DFT results

r2SCAN gives Tl2CuBrF3 (space group Aea2) (remark: the magnetic order is undecided) a maximum local magnetic moment of 0.69 Bohr magnetons, a μ_0M_s of 0.00 T and a ferromagnetic stabilization energy relative to the lowest competing magnetic order of 0.0 meV per magnetic atom. r2SCAN+U gives MnFeO(PO4) (space group C2/c) a maximum local magnetic moment of 4.17 Bohr magnetons, a μ_0M_s of 0.00 T and a ferromagnetic stabilization energy relative to the lowest competing magnetic order of -117.1 meV per magnetic atom. r2SCAN predicts that lithium barium iron telluride (LiBaFeTe3) (space group Cmcm) has a maximum local magnetic moment of 3.47 Bohr magnetons, a μ_0M_s of 0.00 T and a ferromagnetic stabilization energy relative to the lowest competing magnetic order of -208 meV per magnetic atom. r2SCAN gives titanium molybdenum germanide (Ti6MoGe) (space group R-3m) a maximum local magnetic moment of 0.75 Bohr magnetons, a μ_0M_s of 0.45 T, an absolute spin polarisation at the Fermi level of 13 % and a ferromagnetic stabilization energy relative to the lowest competing magnetic order of 8 meV per magnetic atom. r2SCAN gives uranium titanium nitride (UTi4N5) (space group R-3m) (remark: the magnetic order is undecided) a maximum local magnetic moment of 1.19 Bohr magnetons, a μ_0M_s of 0.00 T, an absolute spin polarisation at the Fermi level of 0.0 % and a ferromagnetic stabilization energy relative to the lowest competing magnetic order of -4 meV per magnetic atom. Experiment gives Mn2PdPt (L1_0 (CuAu-I type), Pt/Pd disordered, P4/mmm) an ordered moment of 4.093 μB (for Mn, 296 K, neutron powder diffraction). r2SCAN gives intermetallic Mn2PdPt (space group I4/mmm) a maximum local magnetic moment of 4.08 Bohr magnetons, a μ_0M_s of 0.00 T, an absolute spin polarisation at the Fermi level of 0.0 % and a ferromagnetic stabilization energy relative to the lowest competing magnetic order of -168 meV per magnetic atom. r2SCAN+rVV10 predicts that TiNiAs (space group P-62m) has a maximum local magnetic moment of 0.58 Bohr magnetons, a μ_0M_s of 0.00 T, an absolute spin polarisation at the Fermi level of 0.0 % and a ferromagnetic stabilization energy relative to the lowest competing magnetic order of -20 meV per magnetic atom. r2SCAN predicts that perovskite-type EuRh3B has a maximum local magnetic moment of 6.50 Bohr magnetons, a μ_0M_s of 0.86 T, an absolute spin polarisation at the Fermi level of 71 % and a ferromagnetic stabilization energy relative to the lowest competing magnetic order of 47 meV per magnetic atom. r2SCAN+rVV10 gives intermetallic KCdSn (space group P6_3/mmc) a maximum local magnetic moment of 0.17 Bohr magnetons and an absolute spin polarisation at the Fermi level of 19 %. r2SCAN predicts that Y3CoNi8 (space group R-3m) (remark: the magnetic order is undecided) has a maximum local magnetic moment of 1.39 Bohr magnetons, a μ_0M_s of 0.19 T, an absolute spin polarisation at the Fermi level of 46 % and a ferromagnetic stabilization energy relative to the lowest competing magnetic order of 3 meV per magnetic atom. r2SCAN predicts that intermetallic TiCrRh2 (space group Fm-3m) has a maximum local magnetic moment of 3.17 Bohr magnetons, a μ_0M_s of 0.83 T, an absolute spin polarisation at the Fermi level of 67 % and a ferromagnetic stabilization energy relative to the lowest competing magnetic order of 60 meV per magnetic atom. r2SCAN predicts that TaFeCoSi (space group F-43m) has a maximum local magnetic moment of 1.23 Bohr magnetons, a μ_0M_s of 0.47 T, an absolute spin polarisation at the Fermi level of 100 % and a ferromagnetic stabilization energy relative to the lowest competing magnetic order of 116 meV per magnetic atom. r2SCAN+U gives lanthanum iron molybdenum oxide (LaFeMoO6) (space group P2_1/m) a maximum local magnetic moment of 3.98 Bohr magnetons, a μ_0M_s of 0.00 T and a ferromagnetic stabilization energy relative to the lowest competing magnetic order of -11 meV per magnetic atom. r2SCAN gives Mn3SeS2 (space group Immm) a maximum local magnetic moment of 4.32 Bohr magnetons, a μ_0M_s of 0.00 T and a ferromagnetic stabilization energy relative to the lowest competing magnetic order of -110 meV per magnetic atom. HSE06 predicts that lithium cobalt oxide (LiCo2O4) (space group P2/m) has a maximum local magnetic moment of 0.99 Bohr magnetons, a μ_0M_s of 0.00 T and a ferromagnetic stabilization energy relative to the lowest competing magnetic order of -16 meV per magnetic atom. r2SCAN predicts that γ′-Ni4N has a maximum local magnetic moment of 1.10 Bohr magnetons and an absolute spin polarisation at the Fermi level of 0.0 %. r2SCAN+U gives cesium manganese oxide (Cs2Mn2O5) (space group I2_13) a maximum local magnetic moment of 2.46 Bohr magnetons, a μ_0M_s of 0.38 T, an absolute spin polarisation at the Fermi level of 100 % and a ferromagnetic stabilization energy relative to the lowest competing magnetic order of 66 meV per magnetic atom. r2SCAN+rVV10 gives RbRu2O5Cl (space group Cm) a maximum local magnetic moment of 1.16 Bohr magnetons, a μ_0M_s of 0.00 T and a ferromagnetic stabilization energy relative to the lowest competing magnetic order of -157 meV per magnetic atom. r2SCAN+U gives lithium nickel manganese oxide (Li3NiMnO5) (space group C2) a maximum local magnetic moment of 2.60 Bohr magnetons, a μ_0M_s of 0.00 T and a ferromagnetic stabilization energy relative to the lowest competing magnetic order of -13 meV per magnetic atom. Measurements on Gd(OH)3 (P63/m) find a saturation moment per atom of 0.9986 μB (powder, in a saturating field, 2 K, SQUID magnetisation). r2SCAN+rVV10 gives Gd(OH)3 (space group Cmc21) a maximum local magnetic moment of 6.90 Bohr magnetons, a μ_0M_s of 0.00 T and a ferromagnetic stabilization energy relative to the lowest competing magnetic order of -1 meV per magnetic atom. PBE predicts that intermetallic GdZn2 (space group P6/mmm) has a maximum local magnetic moment of 7.09 Bohr magnetons, a μ_0M_s of 1.39 T, an absolute spin polarisation at the Fermi level of 1 % and a ferromagnetic stabilization energy relative to the lowest competing magnetic order of 20 meV per magnetic atom. r2SCAN+U gives sodium osmium vanadium oxide (Na2OsVO6) (space group C2/m) a maximum local magnetic moment of 0.68 Bohr magnetons, a μ_0M_s of 0.00 T, an absolute spin polarisation at the Fermi level of 0.0 % and a ferromagnetic stabilization energy relative to the lowest competing magnetic order of -93 meV per magnetic atom. r2SCAN+U predicts that lithium cobalt oxide (Li2Co5O8) (space group C2/m) has a maximum local magnetic moment of 2.58 Bohr magnetons, a μ_0M_s of 0.00 T and a ferromagnetic stabilization energy relative to the lowest competing magnetic order of -7 meV per magnetic atom. As measured, Ba4Mn3O10 (Cmce) has an ordered moment of 2.23 μB (orthorhombic, zigzag chains of face-sharing trimers, powder, for Mn, neutron diffraction). r2SCAN gives barium manganese oxide (Ba4Mn3O10) (space group Cmce) a maximum local magnetic moment of 2.43 Bohr magnetons, a μ_0M_s of 0.00 T and a ferromagnetic stabilization energy relative to the lowest competing magnetic order of -38 meV per magnetic atom.